DFT results

compound	symmetry	system	functional	remark	E_form [eV/atom]	experimental value
Sr0.969Ni0.031O	Fm-3m	random substitutional alloy	r2SCAN meta-GGA	-	-2.90	-
Sr4LaZn5	P4/mmm	-	r2SCAN meta-GGA	-	-0.20	-
In4Bi	P-3m1	-	r²SCAN+rVV10	-	0.05	-
Cs2InCrCl6	Fm-3m	-	TPSS	not the ground state; doubtful: it includes the strain energy of another functional's geometry	-1.49	-
Ir2Ge3	R-3c	-	r2SCAN meta-GGA	-	-0.24	-
Sn2HfS4Se2	C2/m	-	SG4	doubtful: it includes the strain energy of another functional's geometry	-0.70	-
YAg2ScO4	P2/c	-	r2SCAN meta-GGA	-	-2.47	-
YbPO4	I41/amd	-	r2SCAN meta-GGA	-	-3.08	formation enthalpy = -1937 kJ/mol (powder, 298 K, oxide-melt drop solution calorimetry)
Ba3Sr6Ir	Cmcm	-	r2SCAN meta-GGA	-	-0.09	-
KHI2	I4/mcm	-	SevenNet-0 (machine-learned potential)	-	-0.81	-
BaMgAuAg	R3m	-	MS-PBEl	-	-0.50	-
Ba2Pd6SnSb	C2/m	-	r2SCAN meta-GGA	-	-0.67	-
YRuB2	Pnma	-	r2SCAN meta-GGA	-	-0.65	-
Ag2Zn3Al4	P3m1	-	r2SCAN meta-GGA	-	0.06	-
ThSi2	P6/mmm	-	OFR2	-	-0.60	formation enthalpy = -174.1 kJ/mol, or -0.6015 eV/atom (hexagonal, 298 K)
K2TlAs	Amm2	-	rSCAN	doubtful: it includes the strain energy of another functional's geometry	-0.40	-
ScPt2Sn	Fm-3m	-	r2SCAN meta-GGA	-	-0.93	-
Sn5Si4C	Imm2	-	DFT-LDA	doubtful: it includes the strain energy of another functional's geometry	0.42	-
Cs2Mg4SiF14	C2/m	-	r2SCAN meta-GGA	-	-3.63	-
LiHgUCl6	P312	-	r²SCAN+rVV10	-	-1.74	-
LiTaO2	P63/mmc	-	r2SCAN meta-GGA	-	-2.59	-
Si2(CN2)N2	Pba2	-	r²SCAN+rVV10	-	-0.81	-
Sr3Mg2	P4/mmm	-	HSE06 hybrid DFT	doubtful: it includes the strain energy of another functional's geometry	-0.04	-
CaYPt	Pnma	-	r2SCAN meta-GGA	-	-0.91	-